Calculated properties

monazite-type lanthanum arsenate (space group P2₁/c, monoclinic) by r2SCAN → rms atomic displacement of lanthanum per Cartesian direction at 298 K 0.075 Å, rms atomic displacement of arsenic per Cartesian direction at 298 K 0.070 Å, rms atomic displacement of oxygen per Cartesian direction at 298 K 0.102 Å
monoclinic sodium strontium iron nitride (NaSr₂Fe₂N₃) (space group Cc, monoclinic), constrained to the NaBa₂Fe₂N₃ lattice by r2SCAN → mean nearest-neighbor separation 2.149 Å, ⟨d⟩ from the Sr site to its 5 NNs 2.837 Å
orthorhombic samarium iridium silicide (Sm₃Ir₂Si₂) (space group Cmcm, orthorhombic), (001) slab, top layer Sm, then Si by r2SCAN → work function φ 2.52 eV
hexagonal NNb₅Si₃ (space group P6₃/mcm, hexagonal) by r2SCAN → L* 78, a* 1, b* 7, C*ab 7
Fe4Zn (space group I4/m) by r2SCAN → reflectivity for light of wavelength 450 nm 51 %, reflectivity for light of wavelength 550 nm 53 %, reflectivity for light of wavelength 633 nm 56 %, reflectivity for light of wavelength 650 nm 57 %
orthorhombic Ag₄BaGe₂Si₂Sr (space group Amm2, orthorhombic), (001) in-plane biaxial strain of +3% by PBEsol → lowest optical phonon frequency at Γ (imaginary shown as negative) 41.03 cm⁻¹
B2 RuAl (space group Pm-3m), +0.75% biaxial strain in the (110) plane by LDA → lowest optical phonon frequency at Γ (imaginary shown as negative) 310.7 cm⁻¹
trigonal bismuth indium sulfide (Bi₄In₂S₉) (space group P3̄c1, trigonal), (0001) slab, top layer Bi, then 3 S and Bi, from the bulk band edges by r²SCAN+rVV10 → surface ionization potential 4.74 eV
VSi2O6 (space group C2/c) by r²SCAN+DMFT at 600 K with no U on the anions, paramagnetic, at long wavelengths → DMFT refractive index n in the long-wavelength limit 2.06
rhombohedral PbSb₂Te₄ (space group R3̄m, rhombohedral) by r²SCAN+rVV10 → averaged Pb self-IFC 47 N/m, averaged Sb self-IFC 64 N/m, averaged Te self-IFC 64 N/m
cubic barium zirconate (space group Pm3̄m, cubic), Y at the Ba position, 1 in every 8 substituted by HSE06 → calculated maximum gap around the Fermi energy 4.847 eV, calculated highest occupied to lowest unoccupied eigenvalue gap 0.000 eV; vs expt.: undoped BaZrO3 (Pm-3m): band gap 4.97 eV (powder, 295 K, diffuse reflectance)
orthorhombic scandium indium bismuth oxide (Sc₄InBiO) (space group Cmcm, orthorhombic) by r2SCAN → principal EFG component Vzz at the In site -2.57 ×10²¹ V/m², asymmetry parameter η of the In EFG tensor 0.13, unsigned quadrupole coupling constant (QCC) of In 47.9 MHz, In NQR frequency ν_NQR (highest line) 7.97 MHz, principal EFG component Vzz at the Bi site -4.61 ×10²¹ V/m², asymmetry parameter η of the Bi EFG tensor 0.18
defect-spinel aluminium sulfide by r²SCAN with spin–orbit coupling → valence-band spin splitting 0.00 meV, k-linear spin-splitting coefficient of the valence band 0.00 eV Å, conduction-band spin splitting 0.00 meV, spin-splitting coefficient αCB 0.00 eV Å
monoclinic magnesium chromium niobium oxide (Mg₂CrNb₂O₈) (space group C2/c, monoclinic) by HSE06 → calculated smallest direct band-gap energy Eg,dir 1.79 eV
monoclinic vanadium(V) oxyfluoride (space group Pc, monoclinic) by r²SCAN+rVV10 → bulk modulus K 22 GPa
tetragonal strontium copper silver arsenide (Sr₂Cu₄AgAs₃) (space group P4̄m2, tetragonal) by r2SCAN → ΔEf -0.53 eV per atom